Calculated properties

Calculations on Cs₅Rb₂Fe₂F₁₁ (cesium rubidium iron fluoride) (Cmmm, orthorhombic) with r²SCAN+U yield a crystallographic density Dx of 4.51 g/cm^3 and a decomposition energy (negative if stable) of 55 meV/atom.
Calculations on CrVO4-type GaPO4 (Cmcm) with r²SCAN yield a magnetic moment per atom of 0.00 μB/atom.
With r²SCAN, we obtain for rutile HfO2 (P42/mnm) a computed band gap of 4.55 eV. Measurements on HfO2 (phase not stated) find a band gap of 6.0 eV.
With GFN1-xTB (tight binding), we obtain for beta-Sn (-0.8% equibiaxial strain in (001)) an average volume per atom of 21.9 Å^3/atom. When unstrained Sn (I41/amd) is measured, the volume is 27.05 Å³/atom (diffraction).
With LDA, we obtain for cubic perovskite CsCdBr3 (Pm-3m) an average volume per atom of 32.0 Å^3/atom. As measured, it has a volume of 30.28 Å³/atom (diffraction).
With LDA, we obtain for intermetallic NiCu₂Ag (P4/mmm, tetragonal) a computed band gap of 0.00 eV.
With r²SCAN, we obtain for TiVN (titanium vanadium nitride) (P4/nmm, tetragonal) a crystallographic density Dx of 5.69 g/cm^3, an E_coh per atom of 6.06 eV/atom and a total DOS at the Fermi energy of 0.43 per eV per atom.
With GGA-PBEsol, we obtain for Mg₅ZnO₆ (magnesium zinc oxide) (C2/m, monoclinic) a hole conductivity effective mass (directional harmonic mean) of 1.652 m_0.
Calculations on SrB₂Se₂S₂ (Cc, monoclinic) with r²SCAN yield an average volume per atom of 24.2 Å^3/atom.
Calculations on ordered Ge₀.₇₅Si₀.₂₅O₂ (C2/m, monoclinic) (uniaxially strained by -1.6% along [100]) with HSE yield a computed band gap of 4.37 eV.
With r²SCAN, we obtain for CaBe₂As₂ (calcium beryllium arsenide) (P3̄m1, trigonal) a crystallographic density Dx of 3.92 g/cm^3, a decomposition energy (negative if stable) of -112 meV/atom and an E_coh per atom of 3.84 eV/atom.
Calculations on a 2D sheet of TiSnS₂Se₂ (C2/m, monoclinic) (2 ML) with LDA yield a cleaving energy of 0.21 J m-2.
With GGA-PBE, we obtain for intermetallic Ti₂TcPd (Fm3̄m, cubic) a computed band gap of 0.00 eV.
Calculations on Sr₃LaMnCrO₈ (Amm2, orthorhombic) with r²SCAN+U yield a computed band gap of 1.32 eV.
With PET-OMAD-S (machine-learned potential), we obtain for C11b TaNi₂ a C44 of 87.75 GPa and an isotropic Poisson ratio (VRH) of 0.350.
With r²SCAN+rVV10, we obtain for Ca₃La₂Te₆ (calcium lanthanum telluride) (R3̄m, rhombohedral) a magnetic moment per atom of 0.00 μB/atom.